First-principles data

β-Al0.5Ga1.5O3/β-Al1.5In0.25Ga0.25O3 interface on β-Al1.5In0.25Ga0.25O3(001) by a dielectric-dependent hybrid + spin-orbit coupling (remark: this method failed a lab check: barrier for holes) → Ev(β-Al0.5Ga1.5O3) - Ev(β-Al1.5In0.25Ga0.25O3) 0.269 eV
Ac2Al2BaO9Ti (space group No. 156) by r²SCAN → bulk elastic modulus 192 GPa
Co4Pt (space group No. 74) by r²SCAN → DOS at the Fermi level (SOC included) 0.65 per eV per atom, binding energy per atom relative to free atoms (SOC included) 4.77 eV atom⁻¹
Al2CuY (space group No. 12), substitutional La on the Y site (20-fold site), 1-in-9 replacement by HSEsol → near-Fermi-level density of states (DOS, window half-width ≈ 0.4 eV) 0.430 states/eV per atom
MgAlSiOx glass (Mg:Al:Si = 42:33:25) by r²SCAN (remark: a learned potential made the glass) → formation energy per atom -2.986 eV atom⁻¹
germanium-I, substitutional P dopant adjacent to an interstitial F atom by r²SCAN → pairing energy for P(Ge)^{+} + F(i)^{-} ⇌ (P(Ge)–F(i))^{0} (positive = bound) 0.41 eV
As2ScY (space group No. 166) by r²SCAN → real part of the dielectric function at 633 nm 8.8, imaginary part of the relative permittivity at 633 nm 12
CaIn6Pd (space group No. 123) by r²SCAN (remark: metallic, and in good metals electrons carry most of the heat) → Pugh's ratio B/G 2.99, longitudinal sound velocity 3.41 km s⁻¹, transverse sound velocity 1.64 km s⁻¹, average elastic wave velocity vm 1.84 km s⁻¹, T_Debye 187 K, minimum lattice contribution to the thermal conductivity 0.43 W/mK
CuHf5Mn4 (space group No. 123) by r²SCAN → cell volume per atom 16.7 Å^3/atom
Ag3Ba2BiSb4 (space group No. 115) by r2SCAN+rVV10 → color coordinate L* 77, a* coordinate in CIELAB color space -2, b* coordinate in CIELAB colour space 1, chroma (C*ab) 2
Br2Cl2Rb6Se (space group No. 12) by r2SCAN+rVV10 → me* 0.53 m_e
Ni4TaZn5 (space group No. 123) by r²SCAN → density of states at the Fermi level 0.49 per eV per atom
diyttrium carbide electride by PET-OMat (a learned potential that was trained on PBE), at its own relaxed structure and not DFT's → cell volume per atom 22.9 Å^3/atom; vs experiment: volume 22.71 Å³/atom (diffraction)
InPdZnZr (space group No. 216) by r²SCAN → density of states at the Fermi level 0.34 per eV per atom
Bi2MnSe4 (space group C2/m), (001) surface, ending in Se over Bi, from the bulk band edges by HSE → surface ionization potential 5.18 eV
Mg2GeO4 (space group Fd-3m), -1.5% uniaxial strain along [001] by PET-OMAD-S (machine-learned potential) → cell volume per atom 10.0 Å^3/atom; vs experiment: unstrained Mg2GeO4 (Fd-3m): volume 10.01 Å³/atom (diffraction)
ZrTaAlC (space group P-3m1) by r²SCAN → DOS at the Fermi level (SOC included) 0.34 per eV per atom, binding energy per atom relative to free atoms (SOC included) 6.72 eV atom⁻¹
Li2C6H4O8S2·2H2O (space group No. 2) by r2SCAN+rVV10 and r2SCAN → strongest IR peak position 3181 cm^-1, integrated molar absorption coefficient of the strongest IR band 5232 km/mol, IR intensity summed over all modes 20028 km/mol, frequency of the highest polar LO mode 3567 cm^-1
Ba4Gd3O15Y5 (space group No. 6) by HSE → calculated band gap 0.82 eV
CaMnCoGe2 (space group I-4m2) by r²SCAN → net spin moment 0.46 μB per atom
R-3m NaYS2(10-14) on F-43m InP(110) by r2SCAN+rVV10 with HSE06 band edges → Ev(NaYS2) - Ev(InP) -1.21 eV, Ec(NaYS2) - Ec(InP) 0.586 eV
IrPtNi2Al4 (space group I4mm), (100) surface, 4.1 Å film by GGA-PBEsol → vacuum work function 4.94 eV
MgNa2O4Si (space group No. 7) by r²SCAN → electron mass parallel to the b-axis 0.45 m_e, effective electron mass at 15° to the ab-plane normal 0.46 m_e, electron effective mass me* at 15° from a 0.47 m_e
As6Si2Sr5 (space group No. 55) by HSE → calculated direct band gap 0.59 eV, calculated E_gap with SO coupling 0.56 eV
AgGe3Te4Y8 (space group No. 166) by r2SCAN+rVV10 → calculated band gap 0.00 eV
Sr2TiO4(001)/Sb2Se3(100) junction by r2SCAN+rVV10 → ideal work of separation (W_sep) 0.330 J m⁻², minimum interfacial distance 3.01 Å, interface dipole potential -0.652 eV
Au2(SeO3)2(SeO4) (space group Cmc21) by r2SCAN+rVV10 → electron mass parallel to the b-axis 0.23 m_e, electron effective mass along a 1.2 m_e, electron m* (∥ c) 2.4 m_e
VB (space group I41/amd) by r²SCAN → intraband plasma frequency 3.86 eV, root-mean-square Fermi velocity 3.91 ×10⁵ m/s, ρλ 13.7 ×10⁻¹⁶ Ω m², smallest principal plasma frequency 3.75 eV, ħω_p (max) 4.06 eV, ρλ product along the best axis 12.9 ×10⁻¹⁶ Ω m²
CrO8S2 (space group No. 1) by r2SCAN+U → electron effective mass mn* (density of states) 6.4 m_e, effective density of states at the conduction band edge at room temperature 4.1e+20 per cm³, E(next same-spin CB) − E(lowest CB) 0.01 eV, ΔE from CBM to opposite-spin CBM 2.45 eV, effective hole mass 10 m_e, density-of-states mass md* for holes 5.4 m_e
rock-salt tin antimonide, (110) facet, half a plane of SnSb termination above SnSb by r2SCAN+rVV10 → vacuum work function 4.46 eV
AuSrTe3Y (space group No. 62) by r2SCAN+rVV10 → hole effective mass along the b axis 0.20 m_e, c-axis hole effective mass 1.1 m_e, hole effective mass along a 1.6 m_e
matlockite-structured LaOBr(001)–Co(0001) interface by r2SCAN+rVV10 with HSE06 band edges → Schottky barrier Φn 1.30 eV